ZnBi2SnO6 (space group R3) | DFT (PBEsol) | static permittivity: 34.4
LaNa2S3ScSe (space group Pm), +1% (010) biaxial strain | DFT (PBEsol) | static permittivity: 18.8
GeO2 (space group Ama2) | DFT (r2SCAN) | static permittivity: 4.9; vs experiment: GeO2 (P42/mnm): static permittivity = 14.5 (single crystal, in the basal plane, infrared reflectance)
RhTe6I3 (space group R-3c) | r2SCAN and r2SCAN+rVV10 | static permittivity: 23.6
GaLiO2 (space group Pna2_1) | DFT (LDA) | static permittivity: 6.8; vs experiment: static permittivity = 8.5 (for longitudinal-wave transducer element)
ordered YAgTe1.5Se0.5 (space group Cm) | r2SCAN and r2SCAN+rVV10 | static permittivity: 17.7
ordered AlP0.2As0.6Sb0.2 (space group Imm2) | DFT (PBEsol) (remark: doubtful) | static permittivity: 11.9
CoTa2O6 (space group P42/mnm) | r2SCAN+U, with HSE06's ε∞ | static permittivity: 30.6; vs experiment: static permittivity = 29 (microwave dielectric measurement)